Computed values

Task: estimate the B1WC result for LiK2BO3 [P1].
Answer: computed width of the largest electronic gap close to EF 5.217 eV and computed HOMO-LUMO energy gap ΔEHL 5.217 eV

Task: estimate the DFT (PBEsol) result for ZnAu4Hf [F-43m].
Answer: Poisson's ratio from the Hill-averaged bulk and shear moduli 0.403, polycrystalline longitudinal elastic wave velocity vl 3.558 km/s, vt (polycrystal) 1.432 km/s and θD^el 183.9 K

Task: estimate the DFT (r2SCAN) result for TaCu2SmSr2O8 [P4/mmm].
Answer: Néel temperature TN with the 4f magnetic moments neglected 245 K, mean-field ordering temperature excluding 4f moments 403 K, Curie-Weiss temperature ΘCW (4f moments not included) -301 K, magnon bandwidth 427 meV, maximum magnon velocity v_max 150 km/s and slowest magnon speed 14 km/s

Task: estimate the DFT (r2SCAN) result for amorphous Al2O3 with a largely disordered Tl metal gate, with 7 O/nm² at the interface (remark: a learned potential made the glass; this method failed its lab check).
Answer: effective work function 5.043 eV

Q: What does DFT (r2SCAN) give for Ag2SbAsS4 [Imma]?
A: The plasma energy is 0.46 eV, the rms Fermi velocity ⟨v_F²⟩^(1/2) is 2.62 ×10⁵ m/s, the ρ0 × λ is 662 ×10⁻¹⁶ Ω m², the lowest Drude plasma frequency is 0.35 eV, the ħω_p (max) is 0.59 eV and the figure of merit ρλ along the optimal transport axis is 435 ×10⁻¹⁶ Ω m².

Q: What does DFT (PBEsol) give for wolframite-type magnesium tungsten oxide [P2/c] (remark: of the electrons alone, at long wavelengths)?
A: The refractive index (RI) is 2.10 and the refractive index anisotropy (Δn) is 0.226.
Measurements on it find a refractive index of 2.016 (at 1064 nm, middle principal value, prisms).

Task: estimate the DFT (r2SCAN) result for amorphous HfO2 with a crystalline Cu3Ti metal gate (remark: a learned potential made the glass; this method failed its lab check).
Answer: effective work function 3.960 eV

Q: What does r²SCAN+SOC give for holes in CoSbP [P21/c] (remark: The undoped crystal's own electrons and holes change the coefficient by 10 μV/K or more up to 10¹⁸ per cm³ at 300 K, up to 10¹⁹ at 600 K and up to 10²⁰ at 900 K, and the second set's often at heavier doping and lower temperature too. Those values hang on the gap, and on giving electrons and holes the same relaxation time. r2SCAN usually makes a gap too narrow. HSE06 gives these bands a gap of 0.28 eV)?
A: The (PF/τ)_max (300 K) is 7.7 ×10¹⁰ W/(m K² s), the (PF/τ)_max (600 K) is 26 ×10¹⁰ W/(m K² s) and the (PF/τ)_max (900 K) is 52 ×10¹⁰ W/(m K² s).

Task: estimate the DFT (r2SCAN) result for Cu2Pt7Sr3 [R-3m].
Answer: abs. cross section per particle volume (small sphere in water, 400–700 nm) 18 μm²/μm³ and abs. cross section per particle volume (small sphere in water, 700–1350 nm) 3.7 μm²/μm³

Task: estimate the DFT (r2SCAN) result for BeMnGeSiAs4 [I-4].
Answer: lowest zone-center optical phonon frequency (negative if imaginary) 91.20 cm-1

Task: estimate the DFT (r2SCAN) result for Ni7HfAs2 [I4/mmm].
Answer: 450 nm reflectance 54 %, 550 nm reflectance 58 %, 633 nm reflectance 61 % and 650 nm reflectance 62 %

Q: What does ensemble Monte Carlo (on r²SCAN's valleys corrected by HSE06) give for Li2GeSe3 [Cc] (remark: with couplings borrowed from higher states)?
A: The drop in electron drift velocity from its peak to its value at twice the peak field is 10 %, the peak electron drift velocity is 0.47 10⁷ cm/s, the electric field to reach 90% of the maximum electron drift velocity is 340 kV/cm, the μe along the field (Monte Carlo) is 25 cm²/(V s), the ensemble-averaged electron energy at a field strength of 100 kV/cm is 0.047 eV and the electron ⟨v⟩ over the first 50 nm travelled at F = 100 kV/cm is 0.21 10⁷ cm/s.

Task: estimate the r²SCAN+U result for RbBa2V2F11 [I4/mmm].
Answer: magnitude of the Ba quadrupole coupling constant 13.7 MHz, highest pure quadrupole resonance frequency of barium 6.87 MHz, EFG tensor eigenvalue Vzz for V -10.1 ×10²¹ V/m², asymmetry parameter of the electric field gradient at V 0.00, magnitude of the V quadrupole coupling constant 12.7 MHz and highest pure quadrupole resonance frequency of vanadium 2.71 MHz

Task: estimate the r²SCAN+rVV10 result for a cubic ScPd3(100)/tetragonal MgF2(110) stack (remark: this method failed a lab check: work of separation).
Answer: interface separation energy 0.89 J/m2

Q: What does r²SCAN+rVV10 shifted to the HSE06 gap give for Lu2CBr2 [P-3m1]?
A: The computed onset energy in excess of the band gap Eg is 0.24 eV, the lowest photon energy with direct absorption coefficient α_dir ≥ 10 μm⁻¹ is 1.85 eV, the α at 589 nm (direct transitions only) is 19 per μm and the maximum theoretical PV efficiency for a 0.5-micrometer-thick absorber (direct absorption only) is 22.4 %.

Q: What does DFT (r2SCAN) give for La2TeS [R3m]?
A: The ρ_calc is 6.072 g/cc, the average distance from each atom to its closest neighbor is 3.016 Å, the lattice constant a is 4.284 Å, the c-axis lattice parameter is 22.58 Å and the mean distance between the La site and its first-shell neighbors is 3.059 Å.

Task: estimate the r²SCAN+U shifted to the HSE06 gap result for bismuth chromite [R3m].
Answer: lowest photon energy with direct absorption coefficient α_dir ≥ 1 μm⁻¹ 3.81 eV, computed onset energy in excess of the band gap Eg 0.50 eV, lowest photon energy with direct absorption coefficient α_dir ≥ 10 μm⁻¹ 4.31 eV, α at 589 nm (direct transitions only) 0.00 per μm and maximum theoretical PV efficiency for a 0.5-micrometer-thick absorber (direct absorption only) 0.5 %

Q: What does DFT (PBEsol) give for Ga4InN5 [I-4]?
A: The volume is 12.1 Å³ per atom.

Q: What does r²SCAN with HSE06 band edges give for interstitial H in Be2SnGeP4 [I-4]?
A: The zero-phonon energy for hole capture at a centre of charge -1 is 1.13 eV, the relaxation energy for hole capture in charge state -1 is 0.42 eV, the average phonon energy ⟨ħω⟩ for hole trapping at a defect of charge -1 is 35 meV, the lower bound on the electron–phonon coupling strength (Huang–Rhys S) for hole capture at defect charge -1 is 12.0, the classical NMP hole-capture barrier (initial charge state -1) is 0.30 eV and the luminescence band maximum for radiative capture of a hole by the defect with charge -1 is 0.71 eV.

Task: estimate the r²SCAN+U+rVV10 result for SrMnBr4 [Cccm].
Answer: effective mass of electrons 1.90 m_0

Task: estimate the DFT (r2SCAN) result for PdCrP (11-21) [P-62m] (top layer 2 P, then 2 Cr and, on the other side, top layer P, then Pd).
Answer: avg. surface energy γs 1.14 J/m2 and half the trace of the mean surface stress tensor (tensile positive) 1.8 N/m

Task: estimate the DFT (r2SCAN) result for Bi3Co on amorphous HfSiO4 (remark: a learned potential made the glass; this method failed a lab check: effective work function on HfO₂).
Answer: effective work function 4.32 eV

Task: estimate the r²SCAN+U result for InVO(PO4) [P-1].
Answer: electron DOS effective mass 5.0 m_0, effective density of states at the conduction band edge at 300 K 2.8e+20 cm^-3, splitting between the lowest CB and the next like-spin CB 0.09 eV, hole effective mass 23 m_0, hole density-of-states effective mass 18 m_0 and VB effective density of states at 300 K 1.8e+21 cm^-3

Task: estimate the hybrid DFT (HSE06) result for Ga replacing Ge (Ga_Ge) in germanium(II) iodide [P63mc] (on 1 of 8 sublattice sites) (remark: doubtful: the moment doesn't fit the electron count, so bands are partly filled on this k-mesh).
Answer: computed width of the largest electronic gap close to EF 1.292 eV, computed HOMO-LUMO energy gap ΔEHL 0.000 eV, cell spin magnetic moment 0.501 μB and largest atomic spin magnetic moment 0.167 μB
Experiment gives undoped GeI2 (P-3m1) a band gap of 2.59 eV (optical measurement).

Task: estimate the r²SCAN+U result for Sr2NiSe3O9 [P-1] (at 300 kelvin).
Answer: lattice contribution to the thermal conductivity along a within one grain of size 100 nm 1.0 W/m·K, lattice contribution to the thermal conductivity along b within one grain of size 100 nm 0.97 W/m·K and c-axis lattice thermal conductivity of a single 100 nm grain 1.2 W/m·K

Task: estimate the HSE06+SOC result for p-type carriers in AuBiSeS [R3m].
Answer: (PF/τ)_max (300 K) 35 ×10¹⁰ W/(m K² s), (PF/τ)_max (600 K) 78 ×10¹⁰ W/(m K² s) and (PF/τ)_max (900 K) 110 ×10¹⁰ W/(m K² s)

Task: estimate the r²SCAN+rVV10 shifted to the HSE06 gap result for CdK2Rb2As2 [R-3m].
Answer: refractive index n (λ → ∞) 2.33, electronic dielectric constant 5.43, optical constant n at 589 nm 2.92, Δn (long-wavelength limit) 0.556, optical birefringence at 589 nm 1.094 and lowest photon energy with direct absorption coefficient α_dir ≥ 1 μm⁻¹ 1.89 eV

Q: What does r²SCAN+rVV10 give for PaZnBr6 [C2/m]?
A: The effective mass of electrons is 1.90 m_0.

Task: estimate the DFT (r2SCAN) result for VSr3N3 [P63/m].
Answer: average Bader volume of Sr 19.8 Å³, average Bader volume of V 15.4 Å³ and average Bader volume of N 21.0 Å³

Task: estimate the DFT (r2SCAN) result for weberite strontium pyroantimonate (at 300 kelvin).
Answer: median heat-carrier MFP 36 nm, median group velocity of heat-carrying phonons 3.3 km/s and median lifetime of heat-carrying phonons 9.6 ps

Q: What does r²SCAN+rVV10 give for amorphous 70.1SiO2·19.5Na2O·10.4Al2O3 (remark: a learned potential made the glass; this method failed its lab check; its conductivities tend to be low)?
A: The AF thermal conductivity at 600 K is 0.998 W/m·K.

Q: What does DFT (r2SCAN) give for Na2NiZnO4 [P2/m] (-1.2% uniaxial strain along [100])?
A: The lowest zone-center optical phonon frequency (negative if imaginary) is 149.8 cm-1.